## SrMgPdAg [#160]
r²SCAN results
bulk modulus: 43 GPa

## Ca2NiSbO6 [#2]
r2SCAN+U results
bulk modulus: 150 GPa

## Mg3ZnSe4 [#215]
GGA-PBEsol results
bulk modulus: 52 GPa

## MgNiF4 [#109]
r2SCAN+U results
bulk modulus: 114 GPa

## LiN3 [C2/m]
GGA-PBEsol results
bulk modulus: 37 GPa
experimental value: bulk modulus 19.1 GPa (equation of state)

## HfBeB2 [#62]
r²SCAN results
bulk modulus: 192 GPa

## H5As3O10 [#2]
r2SCAN+rVV10 results
bulk modulus: 32 GPa

## FeSiO3 [Pbca]
PBE+U results
bulk modulus: 67 GPa
experimental value: bulk modulus 101 GPa (ferrosilite, 298 K, adiabatic, Voigt-Reuss-Hill average)